When SrLaNi2As2 (P63/mmc) is calculated with DFT-r2SCAN, the formation energy per atom is -1.03 eV per atom.
We ran DFT-r2SCAN on LiMn<sub>6</sub>Ge<sub>6</sub> (P6/mmm, hexagonal) and found that its formation energy per atom is -0.16 eV per atom.
When TaMoSe (P4/nmm, tetragonal) is calculated with optB86b-vdW, the formation energy per atom is -0.34 eV per atom.
When LaAg<sub>2</sub>Si<sub>2</sub> (I4/mmm, tetragonal) is calculated with DFT-r2SCAN, the formation energy per atom is -0.49 eV per atom.
We ran DFT-PBEsol on AlInB<sub>4</sub>P<sub>4</sub>As<sub>2</sub> (P-4m2, tetragonal) (1 + 1 superlattice) and found that its formation energy per atom is -0.07 eV per atom.
We ran DFT-r2SCAN on Mg2NbN3 (C2/m) and found that its formation energy per atom is -1.22 eV per atom.
When yttrium monotelluride (P6<sub>3</sub>/mmc, hexagonal) is calculated with r2SCAN+rVV10, the formation energy per atom is -1.56 eV per atom.
When ordered Ga<sub>0.5</sub>Al<sub>0.5</sub> (C2/m, monoclinic) is calculated with DFT-r2SCAN, the formation energy per atom is 0.08 eV per atom.
We ran r2SCAN+rVV10 on Li<sub>3</sub>AgGe (P-6m2, hexagonal) and found that its formation energy per atom is -0.26 eV per atom.
We ran DFT-r2SCAN on ordered Cr<sub>2</sub>Se<sub>1.5</sub>S<sub>1.5</sub> (R3, rhombohedral) and found that its formation energy per atom is -0.93 eV per atom.
We ran DFT-PBE on Y3NiAl3Si2 (P-62m) and found that its formation energy per atom is -0.73 eV per atom.
When Sr<sub>4</sub>H<sub>4</sub>Br<sub>3</sub>Cl (I4mm, tetragonal) is calculated with DFT-PBEsol, the formation energy per atom is -1.54 eV per atom.
When GaAlPSb (P3m1, trigonal) is calculated with DFT-PBE, the formation energy per atom is -0.28 eV per atom.
We ran DFT-PBE on RhNiAl<sub>2</sub> (P4/mmm, tetragonal) and found that its formation energy per atom is -0.84 eV per atom.
We ran r2SCAN+rVV10 on Rb2RhCl4F (P4/mmm) and found that its formation energy per atom is -1.79 eV per atom.
When BaPdS<sub>2</sub> (Cmcm, orthorhombic) is calculated with rev-vdW-DF2, the formation energy per atom is -1.32 eV per atom.
When MoO<sub>3</sub>·H<sub>2</sub>O (P2<sub>1</sub>/c, monoclinic) is calculated with r2SCAN+rVV10, the formation energy per atom is -1.66 eV per atom. Experiment gives H2MoO4 (P-1) a formation enthalpy of -1046 kJ/mol (white form).
We ran HSEsol on NaBeAs (F-43m, cubic) and found that its formation energy per atom is -0.17 eV per atom.
We ran DFT-PBE on KCdBi (P4/nmm, tetragonal) and found that its formation energy per atom is -0.34 eV per atom.
We ran DFT-PBEsol on LaGa<sub>2</sub> (P6/mmm, hexagonal) and found that its formation energy per atom is -0.72 eV per atom. Measurements on LaGa2 (P6/mmm) find a formation enthalpy of -207 kJ/mol (298.15 K, liquid gallium solution calorimetry).
When ZnAlAsTe (R3m, rhombohedral) is calculated with r2SCAN+rVV10, the formation energy per atom is -0.52 eV per atom.
When CeI₆Na₂ (R-3) is calculated with r2SCAN+rVV10, the formation energy per atom is -1.37 eV per atom.
We ran HSE06+D3 on PbHg<sub>2</sub>Cl<sub>8</sub> (C2/m, monoclinic) and found that its formation energy per atom is -0.74 eV per atom.
We ran DFT-r2SCAN on Sr<sub>2</sub>PtCuAs<sub>2</sub> (P-6m2, hexagonal) and found that its formation energy per atom is -1.05 eV per atom.